DFT results

PBEsol run on Ti2NiPd5 (I4/mmm) finished: formation energy from the elements = -0.62 eV atom⁻¹
r²SCAN+U run on La7AgMn8O24 (Pm-3m) finished: formation energy from the elements = -2.79 eV atom⁻¹
BEEF-vdW run on Ni4Mo3WO16 (C2) finished: formation energy from the elements = -1.62 eV atom⁻¹
r2SCAN run on ZrRuO4 (P2_1/c) finished: formation energy from the elements = -2.35 eV atom⁻¹
r2SCAN run on Li3RhH6 (C2/m) finished: formation energy from the elements = -0.46 eV atom⁻¹
r2SCAN run on VCr2C2 (Cmcm) finished: formation energy from the elements = -0.17 eV atom⁻¹
RPA@r²SCAN run on YTaO4 (I-4m2) finished: formation energy from the elements = -3.41 eV atom⁻¹ [expt.: YTaO4 (M' monoclinic, P2/c): formation enthalpy -2067 kJ/mol (powder, 298 K, oxide melt solution calorimetry with literature oxide enthalpies)]
r²SCAN+rVV10 run on Ca5Bi2Sb2 (Cmce) finished: formation energy from the elements = -1.09 eV atom⁻¹